Computed values

Formula  Symmetry  Case  Theory  Result  measured
Ag$_{5}$Co$_{2}$F$_{12}$  #12  -  HSE06  calculated direct band gap 1.60 eV  -
NdIrIn2  Cmcm  -  r2SCAN  T$_{c}$ (μ* = 0.10, no 4f moments) 1.4 K; T$_{c}$ (μ* = 0.16, no 4f moments) 0.48 K  -
GaAl$_{2}$N$_{3}$  #9  -  r²SCAN shifted to the HSE06 gap  direct absorption onset at α = 1 μm⁻¹ 4.65 eV; calculated offset of the absorption onset above the band gap 0.09 eV; direct absorption onset at α = 10 μm⁻¹ 5.41 eV; α at 589 nm (direct transitions only) 0.00 per μm; maximum theoretical PV efficiency for a 0.5-micrometer-thick absorber (direct absorption only) 0.0 %  -
La$_{5}$Ni$_{6}$Ga$_{11}$  #65  -  r2SCAN  La 5d partial density of states at the Fermi level per eV per La atom 0.38; La 4f partial density of states at the Fermi level per eV per La atom 0.057; Ni 3d partial density of states at the Fermi level per eV per Ni atom 0.29; Ga 4s partial density of states at the Fermi level per eV per Ga atom 0.043; Ga 4p partial density of states at the Fermi level per eV per Ga atom 0.22  -
La$_{2}$Fe$_{2}$Ag  #65  -  PBEsol  volume per atom 21 Å³/atom  -
ordered TiTe$_{0.5}$Se$_{1.5}$  #6  -  r²SCAN+rVV10  Ti 3d orbital occupancy per atom 2.7; Ti 3d-band center vs. E$_{F}$ (occupied states) -2.88 eV; Te 5s orbital occupancy per atom 1.8; Te 5s-band center vs. E$_{F}$ (occupied states) -11.13 eV; Te 5p orbital occupancy per atom 4.3; Te 5p-band center vs. E$_{F}$ (occupied states) -2.64 eV  -
Ca$_{5}$Ge$_{3}$O$_{11}$  #2  at a temperature of 600 K  r2SCAN  frequency below which phonons contribute 50% of κ$_{L}$ 58 cm^-1; frequency below which phonons contribute 90% of κ$_{L}$ 240 cm^-1  -
YPtAl$_{4}$Ge$_{2}$  #166  -  r2SCAN  Re ε$_{r}$ at 633 nm wavelength 13; imaginary permittivity ε″ at 633 nm 24  -
ZnMoF$_{5}$  #15  -  r²SCAN+U  ΔE$_{f}$ -2.6 eV/atom  -
Rb$_{2}$TlPO$_{4}$  #121  -  HSEsol  lowest Γ-point phonon frequency excluding acoustic modes (imaginary reported as negative) -59.13 cm^-1  -
SiO$_{2}$  #148  -  HSE06  calculated direct band gap 7.57 eV; calculated band gap with SOC 7.44 eV  SiO2 (P42/mnm): optical gap 8.75 eV (single crystal, 290 K, optical absorption threshold); SiO2 (phase not stated): band gap 9.0 eV (300 K)
Ta$_{5}$NbC$_{2}$As$_{2}$  #38  -  PET-OMat-S (machine-learned potential)  lowest Γ-point phonon frequency excluding acoustic modes (imaginary reported as negative) 63.58 cm^-1  -
Fe3Sn  I4/mmm  -  r2SCAN  average Bader volume of Fe 12.6 Å³; average Bader volume of Sn 17.7 Å³  -
Fr$_{2}$CuI$_{4}$  #11  -  r²SCAN+rVV10  average net Bader charge per Fr atom 0.82 e; average net Bader charge per Cu atom 0.49 e; average net Bader charge per I atom -0.53 e  -
Ni$_{2}$Pd$_{6}$Cu  #69  -  r2SCAN  ΔE$_{f}$ 0.0 eV/atom  -
AgMg2AlS4  I-42m  (001) surface, ending in half a plane of Mg over 2 S, from the bulk band edges  HSE06  surface electron affinity χ 4.2 eV  -